Compound	Space group	System	Theory	Result	experiment
Ru2 Ta1 Ti1	P4/mmm	-	GGA-PBEsol	K0 252 GPa	-
KZnPS4	I-4	-	r²SCAN+rVV10	net magnetization 0.00 μB/atom	-
delafossite CuAlO2	R-3m	at a pressure of 2 GPa	GGA-PBEsol	V/N 9.8 Å³/atom	CuAlO2 (R-3m) at ambient pressure: volume 10.04 Å³/atom (diffraction)
Au1 Ga1 Li2	F-43m	-	GGA-PBEsol	V/N 14.4 Å³/atom	volume 14.81 Å³/atom (diffraction)